First-principles data

| Crystal | Symmetry | Method | Result | experiment |
|---|---|---|---|---|
| triclinic HfFeNaS3 | P-1 | HSE06 | computed Eg^dir 0.86 eV; computed band gap with SOC 0.83 eV | - |
| alluaudite-type AgMn3H2As3O12 | - | HSE06 | computed Eg^dir 3.28 eV | - |
| tetragonal MoCrSiO6 | P42nm | HSE06 | computed Eg^dir 2.42 eV | - |
| monoclinic Zn2BiK3O6 | C2/m | r2SCAN | computed Eg^dir 1.96 eV; computed band gap with SOC 1.84 eV | - |
| trigonal MnMg2F6 | P-31m | HSE06 | computed Eg^dir 6.19 eV | - |
| monoclinic RbEuSe2O8 | C2/m | r2SCAN | computed Eg^dir 0.75 eV | - |
| orthorhombic Tl3PS4 | Pnma | PBE0 | computed Eg^dir 3.76 eV | band gap = 2.2 eV (from P K emission and absorption edges, error 0.3 eV, X-ray emission and absorption) |
| MgSe2 | R-3m | HSE06 | computed Eg^dir 0.88 eV; computed band gap with SOC 0.72 eV | - |
| tetragonal Ga3CuAs2Se2 | P-4m2 | HSE06 | computed Eg^dir 1.04 eV; computed band gap with SOC 0.96 eV | - |
| orthorhombic Cu3SiO5 | Cmmm | r2SCAN | computed Eg^dir 0.81 eV | - |
| orthorhombic Mn2BaO3 | Immm | HSE06 | computed Eg^dir 3.04 eV | - |
| CsMgSbTe3 | Cmc21 | HSE06 | computed Eg^dir 1.14 eV; computed band gap with SOC 0.90 eV; computed direct gap Eg,dir with spin-orbit coupling included 1.06 eV | - |
| triclinic C13H14N2O3S | P-1 | HSE06 | computed Eg^dir 3.34 eV; computed band gap with SOC 3.32 eV | - |
| tetragonal Cu2CaO4 | I41/a | HSE06 | computed Eg^dir 2.31 eV; computed band gap with SOC 2.27 eV | - |
| monoclinic Nb2BaCs2O7 | C2/m | HSE06 | computed Eg^dir 3.89 eV; computed band gap with SOC 3.41 eV | - |
| orthorhombic Au2CsPSe4 | I222 | r²SCAN+rVV10 | computed Eg^dir 1.47 eV; computed band gap with SOC 1.38 eV | - |
| triclinic C8H17ClF2N3O2P | P-1 | HSE06 | computed Eg^dir 5.34 eV; computed band gap with SOC 5.34 eV | - |
| cubic Zr2Y2O7 | Fd-3m | HSE06 | computed Eg^dir 4.55 eV; mass density 5.47 g/cm^3; formation energy ΔEcp relative to the most competing phases 54 meV atom⁻¹ | - |
| Ba7Nb4MoO20 | P3m1 | HSE06 | computed Eg^dir 4.09 eV; computed band gap with SOC 4.04 eV | - |
| trigonal Bi2Rb2CsBr9 | P-3m1 | HSE06 | computed Eg^dir 3.11 eV; computed band gap with SOC 2.19 eV; computed direct gap Eg,dir with spin-orbit coupling included 2.37 eV | - |
| rock-salt NiO | - | r²SCAN+rVV10 | computed Eg^dir 2.59 eV | NiO (R-3m): band gap = 4.0 eV (powder, O K-edge x-ray emission and absorption) |
| rhombohedral WNb2Ba4O12 | R3m | HSE06 | computed Eg^dir 4.18 eV; computed band gap with SOC 4.13 eV; computed direct gap Eg,dir with spin-orbit coupling included 4.13 eV | - |
| monoclinic OsCs5O6 | C2/m | HSE06 | computed Eg^dir 1.29 eV | - |
| orthorhombic InNaSb4 | Pnma | HSE06 | computed Eg^dir 0.76 eV | - |
| GeNbCl5F3 | P-1 | HSE06 | computed Eg^dir 2.33 eV | - |
| YBiHgO4 | C2/m | HSE06 | computed Eg^dir 3.18 eV; computed band gap with SOC 2.89 eV; computed direct gap Eg,dir with spin-orbit coupling included 3.08 eV | - |
| triclinic C6H24F2N12O10P2 | P1 | HSE06 | computed Eg^dir 6.34 eV; computed band gap with SOC 6.30 eV | - |
| trigonal Cs3Sb2Cl9 | P321 | HSE06 | computed Eg^dir 3.22 eV | Cs3Sb2Cl9 (orthorhombic beta phase, Pnma): optical gap = 2.86 eV (UV-vis absorption) |
| VBO4 | P3121 | HSE06 | computed Eg^dir 4.63 eV | - |
| Na2LiAgI4 | Pmn21 | r²SCAN+rVV10 | computed Eg^dir 3.57 eV; computed band gap with SOC 3.32 eV | - |
| rhombohedral TiCrS3 | R-3 | HSE06 | computed Eg^dir 1.06 eV | - |
| Ag(BF4)3 | R3c | HSE06 | computed Eg^dir 1.68 eV | - |